DFT results

GGA-PBEsol predicts that MoCo2Al [P4/mmm] has a formation enthalpy of -0.32 eV per atom.

As measured, unstrained CoSi2 (Fm-3m) has a volume of 12.87 Å³/atom (diffraction). GFN1-xTB (tight binding) predicts that fluorite-type cobalt disilicide (-3% [001] uniaxial strain) has a V/N of 13.6 Å³/atom.

DFT-LDA predicts that lithium hexafluorozirconate [P-31m] has a TD-DFT optical penetration depth δp at λ = 30.4 nm of 9.3 nm, a TD-DFT optical penetration depth δp at λ = 58.4 nm of 8.6 nm, a TDDFT reflectance at 30.4 nm of 1.93 %, a TDDFT reflectance at 58.4 nm of 6.8 % and a ratio of the absorption depth at 30.4 nm to that at 58.4 nm of 1.1.

WC gives cubic perovskite CsHgF3 [Pm-3m] (at 2.5 GPa) a hole conductivity effective mass (directional harmonic mean) of 0.827 m_0.

r2SCAN+U gives Ba2Co2O5 [C2/c] an E(lowest non-FM order) − E(FM) of -268 meV per magnetic atom.

When LiCl (Fm-3m) is measured, the band gap is 9.5 eV (approximate, exciton absorption not clearly separated, optical absorption). G0W0@r2SCAN gives rock-salt lithium chloride (start: r²SCAN) a minimum over k of Ec(k) − Ev(k) in r2SCAN-based G0W0 of 9.66 eV and an offset of the smallest direct gap above the band gap in G0W0 starting from r2SCAN of 0.00 eV.

r2SCAN+rVV10 gives Ba5H2O2I4 [Cmcm] a total magnetic moment per atom of 0.00 μ_B/atom.

Measurements on Na3Sb (P63/mmc) find a band gap of 1.1 eV (α). GLLB-SC predicts that hexagonal sodium antimonide [P6_3/mmc] has a calculated bandgap of 1.88 eV.

When ScPdSb (F-43m) at ambient pressure is measured, the band gap is 0.23 eV. GGA-PBEsol gives half-Heusler ScPdSb [F-43m] (external pressure of 3 GPa) a calculated bandgap of 0.30 eV.

GGA-PBE predicts that HfNi2 [Fd-3m] (lattice parameters set to HfW2 values) has a total magnetic moment per atom of 0.00 μ_B/atom.

As measured, unstrained GaP (F-43m) has a smallest direct gap of 2.78 eV (E0 end point of the alloy series). GW (G0W0@PBEsol) predicts that zinc-blende GaP [F-43m] (+0.75% biaxial strain in the (001) plane) has a calculated lowest direct bandgap of 2.604 eV.

As measured, Zn (P63/mmc) has a density of 7.1 g/cm³ (hexagonal) and a cohesive energy of 130.5 kJ/mol, or 1.353 eV per atom (heat of sublimation). r²SCAN predicts that hexagonal close-packed zinc has a mass per unit volume of 7.57 g cm⁻³, an E_coh per atom of 1.47 eV per atom and a D(EF) of 0.18 per eV per atom.

r²SCAN gives rubidium thiocyanate [R3m] a mass per unit volume of 2.42 g cm⁻³, a decomposition energy ΔEd (compound minus competing phases) of 84 meV per atom and an E_coh per atom of 4.49 eV per atom.

HSE predicts that TlBiHf2O6 [R3] has a calculated smallest direct gap of 3.26 eV.

r²SCAN predicts that Co3GaSn2 [P6/mmm] has a max. atomic moment of 1.18 Bohr magnetons, a net magnetization of 0.00 T, an absolute spin polarisation at the Fermi level of 0.0 % and an E(lowest non-FM order) − E(FM) of -28 meV per magnetic atom.

r2SCANh gives Cu4SiAs2P6 [P-1] a V/N of 17.1 Å³/atom.

r²SCAN gives LiBaF3 [Pm-3m] a high-frequency dielectric constant ε∞ (r2SCAN) of 2.50.

r²SCAN predicts that Ti2MoFe [Fm-3m] has a calculated bandgap of 0.00 eV.

r²SCAN gives LiPtH2 [Pmmm] a mass per unit volume of 9.09 g cm⁻³, a decomposition energy ΔEd (compound minus competing phases) of 129 meV per atom, an E_coh per atom of 3.31 eV per atom and a D(EF) of 0.10 per eV per atom.

r²SCAN predicts that SrAs2O6 [P-31m] has a total magnetic moment per atom of 0.00 μ_B/atom.

r²SCAN predicts that CsMn2SbS [I4mm] has a mass per unit volume of 4.70 g cm⁻³, a decomposition energy ΔEd (compound minus competing phases) of -25 meV per atom and an E_coh per atom of 3.36 eV per atom.

In experiments on Tl2LaBr5 (Pnma), the density is 5.98 g/cm³ (single crystal, 1% Ce-doped). r2SCAN+rVV10 gives Tl2LaBr5 [Pnma] a mass per unit volume of 6.14 g cm⁻³, a decomposition energy ΔEd (compound minus competing phases) of -28 meV per atom and an E_coh per atom of 3.70 eV per atom.

DFT-LDA predicts that a nanosheet of ordered WS0.5Se1.5 [P2_1/m] (2L) has a calculated lowest direct bandgap of 1.343 eV.

Experimentally, Zr3N4 (I-43d) has a volume of 10.94 Å³/atom (diffraction). r2SCAN+rVV10 predicts that Th3P4-type zirconium(IV) nitride has a V/N of 11.0 Å³/atom.